Computed values

Calculations on zinc-blende GaSb (space group F-43m) (+1% biaxial strain in the (001) plane) with PET-OMat-S (machine-learned potential) (remark: without LO-TO splitting) yield a maximum zone-center phonon frequency (no LO-TO splitting) of 209 cm-1. In experiments on GaSb (F-43m), the highest zone-centre phonon is 226 cm⁻¹ (by Raman scattering, on a bulk sample).
Calculations on LaCuGe3 (space group I4mm) with HSE06 (remark: without LO-TO splitting) yield a maximum zone-center phonon frequency (no LO-TO splitting) of 221 cm-1.
With r²SCAN, we obtain for hexagonal gallium(III) sulfide (space group P6_1, No. 169) (ε_biax = +2% in the (11-20) plane) (remark: without LO-TO splitting) a maximum zone-center phonon frequency (no LO-TO splitting) of 404 cm-1. In the lab, unstrained Ga2S3 (Cc) shows a highest zone-centre phonon of 411 cm⁻¹ (powder, infrared spectroscopy).
With PBEsol, we obtain for TaCu3 (space group Pm-3m) (on the lattice of VCu3) (remark: without LO-TO splitting) a maximum zone-center phonon frequency (no LO-TO splitting) of 221 cm-1.
With PET-OMat-S (machine-learned potential), we obtain for LaNiRhSn2 (space group P4/nmm) (remark: without LO-TO splitting) a maximum zone-center phonon frequency (no LO-TO splitting) of 224 cm-1.
Calculations on NbSn2S6 (space group R-3) with rVV10 (remark: without LO-TO splitting) yield a maximum zone-center phonon frequency (no LO-TO splitting) of 323 cm-1.
With PBEsol, we obtain for ZnCd2Se3 (space group P3m1) (-2% uniaxial strain along [0001]) (remark: without LO-TO splitting) a maximum zone-center phonon frequency (no LO-TO splitting) of 232 cm-1.
With r2SCAN+rVV10, we obtain for brucite (magnesium hydroxide) (remark: without LO-TO splitting) a maximum zone-center phonon frequency (no LO-TO splitting) of 3823 cm-1. Experiment gives it a highest zone-centre phonon of 3650 cm⁻¹ (layered 1T brucite type, Raman spectroscopy).
With rVV10, we obtain for C8H4Cr2Se8P2 (space group Cmce, No. 64) (remark: without LO-TO splitting) a maximum zone-center phonon frequency (no LO-TO splitting) of 2352 cm-1.
Calculations on Sr2ScNbO6 (space group R-3, No. 148) with SevenNet-l3i5 (machine-learned potential) (remark: without LO-TO splitting) yield a maximum zone-center phonon frequency (no LO-TO splitting) of 783 cm-1.
Calculations on Pd3Si (space group Pm-3m, No. 221) with HSE06 (remark: without LO-TO splitting) yield a maximum zone-center phonon frequency (no LO-TO splitting) of 245 cm-1.
Calculations on HfPd3 (space group Pm-3m, No. 221) with PBEsol (remark: without LO-TO splitting) yield a maximum zone-center phonon frequency (no LO-TO splitting) of 206 cm-1.
Calculations on BaZnOS (barium zinc oxysulfide) (space group P6_3mc, No. 186) with PBEsol+D3(BJ) (remark: without LO-TO splitting) yield a maximum zone-center phonon frequency (no LO-TO splitting) of 616 cm-1.
Calculations on MoP (space group P-6m2) (+1.6% uniaxial strain along [1-100]) with r²SCAN (remark: without LO-TO splitting) yield a maximum zone-center phonon frequency (no LO-TO splitting) of 408 cm-1. As measured, unstrained MoP (P-6m2) has a highest zone-centre phonon of 409 cm⁻¹ (single crystal, Raman at room temperature).
Calculations on CuGePS (space group R3m) (+3.38% shear strain between [1-100] and [11-20]) with r²SCAN (remark: without LO-TO splitting) yield a maximum zone-center phonon frequency (no LO-TO splitting) of 406 cm-1.
With rigid-ion Morse (force field), we obtain for Li2CaTiO4 (space group I-42m) (remark: without LO-TO splitting) a maximum zone-center phonon frequency (no LO-TO splitting) of 729 cm-1.
With r²SCAN, we obtain for SrPdCuGe2 (space group I-4m2, No. 119) (at 12 gigapascals) (remark: without LO-TO splitting) a maximum zone-center phonon frequency (no LO-TO splitting) of 250 cm-1.
With r²SCAN, we obtain for Pd2Mg3 (space group P-3m1, No. 164) (remark: without LO-TO splitting) a maximum zone-center phonon frequency (no LO-TO splitting) of 284 cm-1.
With r²SCAN, we obtain for LaAuIn (space group P-62m, No. 189) (remark: without LO-TO splitting) a maximum zone-center phonon frequency (no LO-TO splitting) of 143 cm-1.
Calculations on CoPt3 (space group P4/nmm, No. 129) with PBEsol (remark: without LO-TO splitting) yield a maximum zone-center phonon frequency (no LO-TO splitting) of 254 cm-1.
Calculations on Ag2HgSnS2Te2 (space group Fmm2) with PET-MAD-S 1.6 (machine-learned potential) (remark: without LO-TO splitting) yield a maximum zone-center phonon frequency (no LO-TO splitting) of 285 cm-1.
Calculations on PbTe (lead telluride) (space group P6_3/mmc, No. 194) with r2SCAN+rVV10 (remark: without LO-TO splitting) yield a maximum zone-center phonon frequency (no LO-TO splitting) of 110 cm-1. As measured, PbTe (rock salt, Fm-3m) has a highest zone-centre phonon of 18 cm⁻¹ (5 K, optical spectroscopy).
With r2SCAN+rVV10, we obtain for Sc5Sb4Te (space group I4/m) (remark: without LO-TO splitting) a maximum zone-center phonon frequency (no LO-TO splitting) of 221 cm-1.
With PET-OMat-S (machine-learned potential), we obtain for In2AlAs2Bi (space group Cm) (on the lattice of In2AlAs2Sb) (remark: without LO-TO splitting) a maximum zone-center phonon frequency (no LO-TO splitting) of 336 cm-1.